Calculated properties

[r2SCAN] AgGaSn [Cm]: calculated band gap = 0.0 eV
[r2SCAN] Cu2InGaTe4 [I-42m], +1.5% biaxial (001) strain at constant perpendicular cell length: calculated band gap = 0.2 eV; vs experimental value: Cu2InGaTe4 (alloy, I-42d): band gap 1.27 eV (film, optical absorption)
[HSE06] Tl3NbSe3S [R3m]: calculated band gap = 2.5 eV
[HSE06] Pt [I4/mmm]: calculated band gap = 0.0 eV; vs experimental value: Pt (Fm-3m): band gap 0 eV (a metal, no gap)
[r2SCAN] VWSi4 [C2/m]: calculated band gap = 0.0 eV
[HSE06+D3] SiTe [Cmc21]: calculated band gap = 1.1 eV; vs experimental value: SiTe (amorphous): optical gap 1.24 eV (mobility edge to mobility edge transition, pump-probe reflectivity)
[r2SCAN-L] MgCu2Ga [P4/mmm]: calculated band gap = 0.0 eV
[HSE06+D3(BJ)] skippenite (Bi2Se2Te) [R-3m], +1.5% biaxial strain in the (0001) plane, other dimensions held: calculated band gap = 1.1 eV; vs experimental value: unstrained Bi2Se2Te (alloy, R-3m): band gap 0.25 eV (ARPES at 10-80 K)
[HSE06] Pb2Zn2S3Te [Amm2], at 1 GPa: calculated band gap = 0.9 eV
[r2SCAN] DyTaN2 [P63/mmc] (remark: 4f levels left out): calculated band gap = 0.0 eV
[HSE06] GeS2 [P21/c]: calculated band gap = 3.4 eV; vs experimental value: GeS2 (amorphous): optical gap 3.15 eV
[vdW-DF] Zn3HgSe4 [Cm]: calculated band gap = 0.7 eV